Computed values

compound; symmetry; system; theory; result; expt.
PaUO5; Pmma; -; r2SCAN+rVV10; "ρ 8.15 g cm⁻³; cohesive energy (E_coh) 7.54 eV atom⁻¹"; -
Ca2SnO4; Pbam; (010) surface, 9.7 Å film; GGA-PBEsol; surface ionization potential (IP) 5.18 eV; -
double perovskite Ca2FeOsO6; -; -; r²SCAN; "spontaneous magnetization 0.21 T; energy by which FM order is favored over the best competing order 11.1 meV per magnetic atom"; -
ordered HfSe1.5S1.5; #6; -; r2SCAN+rVV10; magnetic moment per atom 0.00 μ_B/atom; -
Sr3Pb3Fe2O12; #146; -; r2SCAN+U; "largest local moment 3.89 μ_B; spontaneous magnetization 0.00 T; energy by which FM order is favored over the best competing order -49 meV per magnetic atom"; -
Ag3Au5S4; #1; -; r2SCAN+rVV10; "ρ 9.77 g cm⁻³; cohesive energy (E_coh) 3.49 eV atom⁻¹"; -
Na3VO4; #218; -; HSE; calculated smallest direct gap 5.40 eV; -
Cs2WO4; #62; -; r²SCAN; cell volume per atom 23.5 Å³ per atom; -
LaRhGe3(100) slab; #107; 8.8 Å film; r2SCAN+rVV10; density of states within about 0.2 eV of the Fermi energy 0.460 states/eV per atom; -
Bi(TeO3)F; #11; -; r²SCAN; "ρ 5.98 g cm⁻³; energy relative to the most stable decomposition products 35 meV atom⁻¹; cohesive energy (E_coh) 3.81 eV atom⁻¹"; -
ordered Ta0.5Nb0.5P; #25; -2% biaxial strain in the (001) plane; DFT-LDA; calculated band-gap energy 0.00 eV; -
WGaB; #63; -; r²SCAN; bulk modulus B 246 GPa; -
Cr3Si-type V3Pt; -; -; r²SCAN; lowest optical phonon frequency at Γ (imaginary shown as negative) 95.67 cm⁻¹; -
FeVO3; #9; -; r2SCAN+U; "largest local moment 3.40 μ_B; spontaneous magnetization 0.00 T; energy by which FM order is favored over the best competing order -15 meV per magnetic atom"; FeVO3 (phase not stated): saturation moment per atom 0.03 μB (4.2 K, at 11 kG, weak net moment, vibrating coil magnetometer)
Ra3Fe4CrO12; #5; -; PBE+U; ρ 5.41 g cm⁻³; -
Ta2NbTiN4; #156; -; GGA-PBEsol; cell volume per atom 10.2 Å³ per atom; -
Cs2SrCaBr6; #14; -; r2SCAN+rVV10; E_f -2.27 eV atom⁻¹; -
monoclinic HfO2(010) slab; #14; 7.7 Å film; DFT-LDA; calculated minimum direct band gap 2.254 eV; bulk HfO2 (monoclinic, P21/c): smallest direct gap 5.61 eV (powder, 300 K, diffuse reflectance)
RbO3I; R3m; -; revPBE+D3(BJ); E_f -0.92 eV atom⁻¹; -
Y2NbRu3; #65; -; r²SCAN; cell volume per atom 18.3 Å³ per atom; -
Rb2DyCuSe3; #194; -; r²SCAN; "ρ 5.25 g cm⁻³; energy relative to the most stable decomposition products 20 meV atom⁻¹"; -
MgSn2WO6; #160; -; HSE; E_f -1.82 eV atom⁻¹; -
R-phase BiFeO3; -; -; r²SCAN; "largest local moment 3.75 μ_B; spontaneous magnetization 0.00 T; energy by which FM order is favored over the best competing order -280 meV per magnetic atom"; "ordered moment 3.75 μB (R3c, for Fe); BiFeO3 (rhombohedral R3c): saturation magnetisation 0.0149 T (film, 298 K, weak ferromagnetism, maximum field 30 kOe, substrate contribution subtracted, magnetic hysteresis loop)"
β-MoB2; R-3m; +1% biaxial strain in the (0001) plane; r²SCAN; cell volume per atom 9.3 Å³ per atom; unstrained MoB2 (P6/mmm): volume 8.27 Å³/atom (diffraction)
Cs3Lu2Mg2Cl13; C2; -; HSE; calculated smallest direct gap 6.33 eV; -
Mn3Os; #139; -; GGA-PBE; magnetic moment per atom 0.00 μ_B/atom; -
TiNbCu2; #187; -; WC; calculated band-gap energy 0.00 eV; -
Y2Ni2In; #65; -; r²SCAN; "ħω_p (r²SCAN) 4.36 eV; line resistivity at 8 nm linewidth and 300 K (square cross-section, r2SCAN) 17.5 μΩ-cm; r2SCAN electron-phonon resistivity at 77 K in the Ziman approximation 3.19 μΩ-cm; temperature coefficient of resistivity (TCR) due to electron-phonon scattering at 300 K, calculated with r2SCAN 0.35 % per K; electron mean free time in the Drude model at 300 K 14.5 fs; ratio of the largest to the smallest principal resistivity calculated with r2SCAN 3.64"; -
Mn2Ge3O8; C2/m; -; r2SCAN+U; E_f -1.97 eV atom⁻¹; -
Fe5SiO8; #160; -; r2SCAN+U; "ρ 4.97 g cm⁻³; energy relative to the most stable decomposition products 34 meV atom⁻¹"; -
Hf6RuPb2; #189; -; linear response in PBEsol; EPC constant λ 0.69; -
LiWO2N; Cc; -; r2SCAN+rVV10; "ρ 7.49 g cm⁻³; energy relative to the most stable decomposition products 108 meV atom⁻¹; cohesive energy (E_coh) 5.86 eV atom⁻¹"; -